Calculated properties

crystal & space group & system & theory & cell volume per atom [Å3/atom] & expt. \\
\hline
Hf4InRh & P4/mmm & (001)-plane biaxial strain: -1.2% & HSE & 20.5 & - \\
BiCs2PSr2 & P4mm & (100)-plane biaxial strain: +1.5% & GGA-PBEsol & 43.6 & - \\
GaNbWS5 & P3 & - & r²SCAN+rVV10 & 19.9 & - \\
Sr2Ni6Sn & C2/m & -1% uniaxial strain along [100] & HSE03 & 16.8 & - \\
barium ditelluride (BaTe2) & I4/mcm & - & HSE & 39.1 & - \\
BrF2K & P63/mmc & - & PBE0-1/3+SOC & 24.3 & - \\
AuCu3Sc4 & P4/mmm & - & PET-MAD-S 1.6 (machine-learned potential) & 17.7 & - \\
nickel monoaluminide (NiAl) & Pmmn & - & DFT-LDA & 11.7 & NiAl (Pm-3m): volume = 11.96 Å³/atom (diffraction) \\
ordered Mg0.125Zn0.875Se & F-43m & - & r²SCAN & 23.1 & - \\
As4C5 & R3c & at a pressure of 2 GPa & r²SCAN+rVV10 & 13.4 & - \\
Ac2HgO2 & I4/mmm & - & r²SCAN+rVV10 & 24.4 & - \\
AlCr2Se6Tl3 & C2/m & - & r²SCAN & 23.7 & - \\
FeIrRh2 & Cm & - & r²SCAN & 13.6 & - \\
GaHfScZn & F-43m & - & r²SCAN & 18.0 & - \\
CaO6Sc2Zr & R3 & at a pressure of 7.5 GPa & rigid-ion Morse (force field) & 12.2 & - \\
AlCu5Pd4 & P-1 & - & r²SCAN & 13.1 & - \\
Au3Se4Ta & P-43m & - & r²SCAN+rVV10 & 27.2 & - \\
Na2HfSnSe4 & P2/m & - & r²SCAN+rVV10 & 24.4 & - \\
Ga3BP3Sb & Amm2 & - & MACE-MPA-0 (machine-learned potential) & 20.2 & - \\
Au2ClCs3 & P4/mmm & - & r²SCAN & 37.9 & - \\
Y4N3S & R-3m & - & r²SCAN & 16.2 & - \\
ordered Ba0.8Ca0.2Po & R-3m & - & r²SCAN+rVV10 & 43.3 & - \\
MgO6PaU & P-31c & - & r²SCAN & 13.5 & - \\
C14H10Cl3NO4 & C2 & - & r²SCAN+rVV10 & 11.2 & - \\
Rh3SbSn2 & P-62m & - & GGA-PBEsol & 19.2 & - \\
Ba3S2Se & P-3m1 & - & GGA-PBEsol & 32.8 & - \\
Bi2In5Te & I4/mcm & - & r²SCAN+rVV10 & 28.5 & - \\
B11 TiAu & P4/nmm & - & HSEsol & 16.3 & TiAu (Pm-3m): volume = 17.23 Å³/atom (diffraction) \\
CdZr3 & Pm-3n & - & r²SCAN & 22.1 & - \\
AgBr8CeNa2 & P-1 & - & r²SCAN+rVV10 & 30.8 & - \\
F6LaLiSr & P3 & - & r²SCAN & 13.1 & - \\
CaGeZn3 & I4mm & - & GGA-PBEsol & 18.1 & - \\